Computed values

Within HSE06 hybrid DFT, CaAl2Se2S2 (space group Cccm) is found to have a high-frequency dielectric constant of 4.81, a refr. index of 2.19, an optical anisotropy Δn of 0.180, an optical reflectivity at photon energies below Eg of 0.139 and an electronic polarizability of 22.2 Å³ per formula unit.

infinite-layer SrCuO2 (+1.6% isotropic strain within the (001) plane) was studied in HSE06 hybrid DFT, where its lowest ω_opt(Γ) (< 0 if imaginary) equals 143.3 cm^-1.

Within r2SCAN meta-GGA, rhombohedral La2Au6Al3 intermetallic (space group R-3c) is found to have an ε2^inter(0.5 eV) of 99, an ε2^inter(0.75 eV) of 68, an ε2^inter(1 eV) of 43, an ε2^inter(1.25 eV) of 30, an ε2^inter(1.5 eV) of 24 and an ε2^inter(2 eV) of 17.

Within DFT-LDA, cubic MgPtNiAl intermetallic (space group F-43m) is found to have an enthalpy of formation of -0.72 eV/atom.

orthorhombic yttrium palladium silicide Y2Pd3Si5 (space group Ibam) was studied in r2SCAN meta-GGA, where its N_4d(EF) of Y in states/(eV·Y atom) equals 0.33, its N_4d(EF) of Pd in states/(eV·Pd atom) equals 0.13 and its N_3p(EF) of Si in states/(eV·Si atom) equals 0.19.

triclinic sodium vanadium iodide NaVI4 (space group P-1) was studied in r²SCAN+U+rVV10, where its local magnetic moment on V equals 2.07 μ_B.

Within HSE06 hybrid DFT, rhombohedral titanium vanadium molybdenum oxide TiV2MoO6 (space group R3) is found to have a high-frequency dielectric constant of 7.72, a refr. index of 2.78, an optical anisotropy Δn of 0.044, an optical reflectivity at photon energies below Eg of 0.221 and an electronic polarizability of 17.7 Å³ per formula unit.

A film with its surfaces parallel to the (001) planes of LaCuIn2 intermetallic (slab thickness of about 11 Å, indexed in the ordered cell, In atoms nearest the surface replaced with Al) was studied in HSE06 hybrid DFT, where its density of states within about 0.2 eV of the Fermi energy equals 0.572 states/eV per atom.

Within r²SCAN+rVV10, the Si(100)/As2Te3(001) interface is found to have an interfacial work of separation of 1.46 J m-2, a minimum interfacial distance of 2.37 Å and an interface dipole barrier of 0.199 eV.

Within vdW-DF3-opt2, Rh2S3 (space group Pbcn) is found to have a cell length a of 8.495 Å, a unit-cell parameter b of 6.010 Å and a cell length c of 6.150 Å. Experimentally, it has a = 8.462, b = 5.985, c = 6.138 Å (diffraction, on the paper's own axes).

Within r²SCAN+rVV10 with HSE06 band edges, the Se vacancy in orthorhombic CsAs2Se3 (space group Pnma) (8d site (0.12, 0.51, 0.34)) (remark: further charges may be stable) is found to have a number of unpaired electrons per defect of charge +2 of 0.00, a number of unpaired electrons per defect of charge +1 of 1, a number of unpaired electrons per defect of charge 0 of 0.00 and a number of unpaired electrons per defect of charge -2 of 0.00.

monoclinic Pb4Se2STe (space group Cm) (+2% uniaxial deformation along [001]) was studied in GFN1-xTB (tight binding), where its lowest ω_opt(Γ) (< 0 if imaginary) equals 37.38 cm^-1.

Bi substituting for Pt (next to 6 Te) in VPt3Se6Te2 (space group P-3m1) (1 in 9) was studied in PBEsol+DMFT, where its maximum long-time d-shell magnetic moment in the paramagnetic phase equals 1.684 μ_B and its max. d-shell μ_inst equals 2.295 μ_B.

orthorhombic erbium bismuth tungsten oxide ErBiW2O9 (space group Pnma) was studied in BEEF-vdW (remark: 4f levels left out), where its theoretical Eg (direct) equals 3.20 eV.

Within DFT-LDA, cubic CO2 (space group Pa-3) is found to have a theoretical energy gap of 6.55 eV.

orthorhombic strontium zinc germanide Sr2Zn3Ge (space group Fmmm) was studied in r2SCAN meta-GGA, where its mean Sr Bader volume equals 20.3 Å^3, its mean Zn Bader volume equals 25.0 Å^3 and its mean Ge Bader volume equals 32.5 Å^3.

NaP2 (space group C2/m) was studied in r²SCAN shifted to the HSE06 gap, where its theoretical absorption onset energy minus bandgap equals 0.81 eV, its E_onset (direct absorption, α = 10/μm) equals 2.79 eV, its 589 nm absorption coefficient due to k-conserving transitions equals 0.69 per μm and its maximum theoretical PV efficiency for a 0.5-micrometer-thick absorber (direct absorption only) equals 11.3 %.

hexagonal strontium copper antimonide SrCuSb (space group P63/mmc) (calculated at 600 K) was studied in r²SCAN+rVV10, where its median MFP of heat-carrying phonons equals 13 nm, its median speed of heat-carrying phonons equals 2.2 km s⁻¹ and its median lifetime of heat-carrying phonons equals 6.4 ps.

Within r2SCAN meta-GGA, tetragonal silver zinc gallium selenide AgZn2GaSe4 (space group I-42m) is found to have a rigidity modulus of 24 GPa and an elastic modulus of 63 GPa.

A substitutional Cl impurity at the O site in M'-type LuTaO4 (Wyckoff position 4g (0.25, 0.08, 0.59)) was studied in r²SCAN with HSE06 band edges (remark: further charges may be stable), where its E(1+/0) - E_VBM equals 4.84 eV and its donor ionization energy (1+/0) equals 0.92 eV.

okayamalite (Ca2SiB2O7) was studied in r2SCAN meta-GGA, where its first moment of the normalized calcium partial phonon density of states equals 239 cm^-1, its first moment of the normalized silicon partial phonon density of states equals 583 cm^-1, its first moment of the normalized boron partial phonon density of states equals 785 cm^-1 and its first moment of the normalized oxygen partial phonon density of states equals 533 cm^-1.

orthorhombic ScOF (space group Pnma) was studied in HSE06 hybrid DFT, where its theoretical minimum direct band gap equals 7.101 eV.

A substitutional N impurity at the O site in hexagonal BaZn(CO3)F2 (space group P63/m) (Δμ at the growth limit of lowest defect ΔHf) was studied in r²SCAN with HSE06 band edges (remark: further charges may be stable), where its formation energy for EF in the middle of the band gap equals 2.30 eV.

Hole transport in tetragonal Pd2OF2 (space group I41/amd) was studied in r²SCAN+SOC (remark: The undoped crystal's own electrons and holes change the coefficient by 10 μV/K or more up to 10¹⁹ per cm³ at 900 K, and the second set's often at heavier doping and lower temperature too. Those values, of which some even have their sign reversed, hang on the gap, and on giving electrons and holes the same relaxation time. r2SCAN usually makes a gap too narrow. HSE06 gives these bands a gap of 2.87 eV; The holes are so heavy that they may hop rather than move in bands, which the calculation assumes), where its thermoelectric power at 900 K and a carrier density of 1e+18 cm⁻³ equals -235 μV K⁻¹, its thermoelectric power at 900 K and a carrier density of 1e+19 cm⁻³ equals 594 μV K⁻¹, its thermoelectric power at 900 K and a carrier density of 1e+20 cm⁻³ equals 499 μV K⁻¹ and its thermoelectric power at 900 K and a carrier density of 1e+21 cm⁻³ equals 300 μV K⁻¹.

tetragonal Zr5Ge2Te (space group I4/mcm) was studied in r2SCAN meta-GGA, where its bulk modulus equals 128 GPa.

Within r²SCAN+rVV10, monoclinic strontium calcium sulfide Sr5CaS6 (space group C2/m) (calculated at 300 K) is found to have a third-order anharmonic force in classically sampled thermal configurations as a percent of the harmonic force of 17 and a percent of heat-carrying phonon scattering due to four-phonon processes of 6.

Within r²SCAN+rVV10, C18H18N2 (space group P-1) is found to have a principal EFG component Vzz at the N site of -10.4 ×10²¹ V/m², a N quadrupolar asymmetry parameter ηQ of 0.48, a magnitude of the N quadrupole coupling constant of 5.15 MHz and a highest N NQR frequency of 4.48 MHz.

rhombohedral manganese iron nitride MnFeN2 (space group R3m) was studied in r2SCAN meta-GGA, where its principal EFG component Vzz at the Mn site equals 1.55 ×10²¹ V/m², its Mn quadrupolar asymmetry parameter ηQ equals 0.14, its magnitude of the Mn quadrupole coupling constant equals 12.4 MHz, its highest Mn NQR frequency equals 3.70 MHz, its principal EFG component Vzz at the Fe site equals 0.89 ×10²¹ V/m² and its Fe quadrupolar asymmetry parameter ηQ equals 0.04.

Within HSE06 hybrid DFT, the O vacancy in alpha-NbO2 (space group I41/a) (frac. coords [0.12, 0.01, 0.26], Wyckoff symbol 16f) (remark: further charges may be stable; The perfect crystal gains by a distortion that a defect or a carrier set off in another calculation, so it is probably unstable at 0 K, and these numbers are for the undistorted form) is found to have an E(2+/1+) - E_VBM of 0.48 eV, an E_CBM - E(2+/1+) of 1.01 eV, an E(1+/0) - E_VBM of 0.81 eV, a donor ionization energy (1+/0) of 0.68 eV, an acceptor ionization energy (0/1−) of 1.31 eV and an E_CBM - E(0/1−) of 0.18 eV.

The Ti 2p core level of orthorhombic Gd2TiO5 (reference: titanium, in space group 194) was studied in r2SCAN meta-GGA, where its electron binding energy with the valence band edge Ev taken as zero equals 454.95 eV, its shift in binding energy equals 1.15 eV, its initial-state contribution to the core-level shift equals -0.91 eV and its final-state contribution to the CLS equals 2.06 eV.

tetragonal scandium nickel antimonide Sc5Ni2Sb (space group I4/mcm) was studied in r2SCAN meta-GGA, where its 5p-projected electron count per Sb site in the occupied bands equals 4.1 and its occupied Sb 5p band centre relative to EF equals -3.43 eV.

Within r²SCAN and r²SCAN+rVV10, rhombohedral AlAsO3 (space group R-3) is found to have a highest longitudinal-optic (LO) polar mode frequency of 854 cm^-1.